Simulation summary

PET-MAD-S 1.6 (machine-learned potential) predicts that Ba₂Tl₂O₅ (space group #46) (+2.4% biaxial strain in the (001) plane) has a volume of 19 Å³/atom. When unstrained Ba2Tl2O5 (Pnma) is measured, the volume is 18.17 Å³/atom (diffraction).
r2SCAN gives ZnSc₂O₄ spinel a field gradient's asymmetry (O) of 0.00, a quadrupole coupling size (O) of 2.73 MHz and a highest NQR line (O) of 0.820 MHz.
r2SCAN+rVV10 gives a fcc Au(110)/orthorhombic Bi₂S₃(100) stack a shortest distance across of 2.48 Å.
r2SCAN with spin–orbit coupling predicts that Ba₂P₇Br (space group #11) has a undoped Seebeck coefficient (best conducting, 900 K) of 491 μV/K, a undoped Seebeck coefficient (second, 900 K) of -806 μV/K and a undoped Seebeck coefficient (third, 900 K) of -1013 μV/K.
r2SCAN predicts that Zn3BeS4 (space group R3m) has a volume of 18 Å³/atom.
r2SCAN predicts that Y₂CuZn₂ (010) (space group #12) (Y₂CuZn₂-terminated, with Y₂CuZn₂ beneath) has a work function of 3.7 eV.
HSE06 with spin–orbit coupling predicts that electrons in Ba2Nb2O7 (space group C2/m) has a Seebeck coefficient at 600 K (doping 1e+18 per cm³) of -609 μV/K, a Seebeck coefficient at 600 K (doping 1e+19 per cm³) of -413 μV/K, a Seebeck coefficient at 600 K (doping 1e+20 per cm³) of -237 μV/K and a Seebeck coefficient at 600 K (doping 1e+21 per cm³) of -104 μV/K.
r2SCAN+U predicts that Cu2O(SeO4) (space group C2/c) has a magnetic moment of 0.0 μB/atom.
r2SCAN, static, by perturbation theory gives ferroelectric LiNbO₃ a powder's static d of 13.49 pm/V and a largest static d for like polarisations of 23.42 pm/V.
r2SCAN+rVV10 gives Pbcm PbO(100) on R-3m MgB9N(10-11), fit 2 a work of separation of 1.02 J/m², a shortest distance across of 1.41 Å and an interface dipole of -1.05 eV.
r2SCAN gives Y₂ZnGa₂ (space group #12) a bulk modulus of 77 GPa.
r2SCAN gives Ir₂In₂Ga (space group #71) a states at the Fermi level per eV per atom of its element (Ir 5d) of 0.44, a states at the Fermi level per eV per atom of its element (In 5s) of 0.045, a states at the Fermi level per eV per atom of its element (In 5p) of 0.23, a states at the Fermi level per eV per atom of its element (Ga 4s) of 0.047 and a states at the Fermi level per eV per atom of its element (Ga 4p) of 0.14.
r2SCAN with HSE06 band edges predicts that interstitial S in Sc3InS6 (space group R3) (in the growth that favours it most) (remark: further charges may be stable) has a formation energy with Fermi level in mid gap of 1.15 eV.
r2SCAN+rVV10 predicts that Ba₄Fe₃Se₁₀ (space group #14) has a hole mass (along a) of 0.62 m_e, a hole mass (along b) of 0.62 m_e and a hole mass (normal to the ab plane) of 20 m_e.
PBEsol gives Rh2Co3 (space group I4/mmm) a density of states within about 0.4 eV of the Fermi level of 1.366 states/eV per atom, a spin polarisation near the Fermi level of -20.90 % and a largest spin moment on one atom of 1.711 μB.
r2SCAN with HSE06 band edges gives a Li substitutional on Mg in La₃MgAlS₇ (space group #173) (remark: further charges may be stable) a transition level above valence band (0/-1) of 0.38 eV and a transition level below conduction band (0/-1) of 2.99 eV.